First-principles data

Formula & Space group & Case & Method & Remark & Calculated E$_{g}$ [eV] & measured \\
\hline
tetragonal BiOBr & P4/nmm, No. 129 & - & HSE06 & - & 3.0 & optical gap = 2.64 eV (tetragonal matlockite) \\
Al$_{3}$P$_{2}$Sb & I-4m2, No. 119 & under biaxial strain of +1.6% in the (001) plane, other dimensions fixed & PBE+D3 & - & 1.2 & - \\
zincblende AlP & F-43m, No. 216 & +2% strain along [001], no Poisson relaxation & GW (G0W0@LDA) & - & 2.3 & unstrained AlP (F-43m): band gap = 2.45 eV (300 K, indirect absorption edge) \\
cubic Laves phase YAl$_{2}$ & - & - & vdW-DF2 & - & 0.0 & band gap = 0 eV (a metal, no gap) \\
MgCN$_{2}$ & I-4m2, No. 119 & - & r2SCANh & - & 4.9 & - \\
InN & F-43m & - & r2SCAN & - & 0.0 & band gap = 0.61 eV (zincblende, direct) \\
ZnGa$_{2}$Se$_{4}$ & I-4, No. 82 & lattice fixed to that of ZnGa$_{2}$S$_{4}$ & PBE+D4 & - & 1.7 & unstrained ZnGa2Se4 (I-4): band gap = 2.47 eV (powder, 295 K, diffuse reflectance) \\
LaYAl$_{2}$O$_{6}$ & R32, No. 155 & +3.6% strain along [11-20], no Poisson relaxation & vdW-DF-cx & doubtful: the cells may differ in a second way, such as a distortion that only some of them made, so their differences needn't come from the stated change & 4.3 & - \\